Formula & Symmetry & Case & Method & Remark & Result & expt. \\
\hline
double perovskite Ba2CdWO6 & Fm-3m & - & r2SCAN+U & - & K0 134 GPa & - \\
CaU2O6 & Immm & - & DFT (r2SCAN) & - & calculated bandgap 0.54 eV & - \\
CoNiSn & P63/mmc & - & r2SCAN+rVV10 & - & volume per atom 13.6 Å3/atom & volume 12.76 Å³/atom (diffraction) \\
L21 Co2MnSi & - & on the lattice of Co2MnGa & MACE-MPA-0 (machine-learned potential) & - & G_VRH 77.86 GPa; Hill-averaged Young's modulus 197.9 GPa; elastic stiffness constant C11 202.5 GPa; elastic stiffness constant C12 115.1 GPa; elastic stiffness constant C44 114.6 GPa; ν (Hill average) 0.271 & - \\
Ac2PtO2 & P-3m1 & - & hybrid DFT (HSE06) & - & calculated bandgap 1.76 eV & - \\
triclinic AgPbF6 & P-1 & - & r2SCAN+rVV10 & - & largest atomic magnetic moment 0.59 μB; net magnetization 0.00 T; magnetic energy difference ΔE = E_other − EFM (lowest-energy other order) -3 meV per magnetic atom & - \\
Na2MnCl4 & Pbam & - & r2SCAN+rVV10 & - & calculated Eg (direct) 3.70 eV & - \\
RbNa5 & P-3m1 & - & MACE-MPA-0 (machine-learned potential) & - & volume per atom 45.2 Å3/atom & - \\
hexagonal close-packed Y & - & - & DFT (PBE) & - & volume per atom 33.0 Å3/atom & volume 33.01 Å³/atom (diffraction) \\
Sb2SeCl & R-3m & temperature: 300, doping: 20 & scattering in proportion to the density of states in r2SCAN with spin-orbit coupling & - & thermopower at 300 K for electron doping of 10²⁰ cm⁻³ in the DOS scattering model -53 μV K⁻¹; thermopower at p = 10²⁰ cm⁻³ and T = 300 K with a scattering rate proportional to the density of states 19 μV K⁻¹ & - \\
cubic HfTa3C4 & Pm-3m & - & TPSS & - & calculated bandgap 0.00 eV & - \\
D022 TiAl3 & - & at 9 GPa & DFT (r2SCAN) & - & resistivity ρ at 300 K 7.8 μΩ-cm & TiAl3 (I4/mmm): resistivity 20 μΩ cm (film, approximate value) \\
rhombohedral LiAgSnF6 & R3 & - & DFT (r2SCAN) & - & theoretical density 4.73 g/cm^3; energy above the convex hull of competing phases 20 meV per atom; atomisation energy per atom 3.95 eV atom⁻¹ & - \\
Er2ScNi2 & I4/mmm & - & DFT (r2SCAN) & 4f moments left out & magnetic moment per atom 0.00 Bohr magnetons per atom & - \\
orthorhombic Cs2Mn2VS4 & Ibam & - & r2SCAN+rVV10 & - & largest atomic magnetic moment 3.83 μB; net magnetization 0.00 T & - \\
wurtzite ZnO & P63mc & - & DFT (PBEsol) & - & G_VRH 39.45 GPa; Hill-averaged Young's modulus 108.6 GPa; elastic stiffness constant C11 203.1 GPa; elastic stiffness constant C12 126.7 GPa; elastic stiffness constant C13 111.9 GPa & shear modulus 46.8 GPa (zincite, 298 K, isotropic average), Young's modulus 123.5 GPa (polycrystal, 298 K), C11 207 GPa (300 K), C12 121.1 GPa (zincite, single crystal, 298 K), C13 106.1 GPa (300 K) \\